- EuBi2O4I in P4/mmm: r²SCAN unsigned on-site spin magnetic moment (Eu, w/ SOC) 5.98 μ_B
- NiSnYb in Pnma, no. 62: r²SCAN CIELAB lightness 75, a* (CIELAB colour) 1, b* value 4, CIE 1976 a,b chroma 4
- C5H9Cl4FeN2 in P21, no. 4: r²SCAN+rVV10 volume 13.0 Å3/atom; vs observed: volume = 14.27 Å³/atom (300 K, diffraction)
- Ag4P2Sr in R-3m, no. 166: r²SCAN K/G 3.05, longitudinal speed of sound 3.87 km s⁻¹, transverse sound velocity 1.85 km s⁻¹, average elastic wave velocity vm 2.08 km s⁻¹, Debye characteristic temperature 228 K, theoretical minimum κL 0.57 W/(m·K)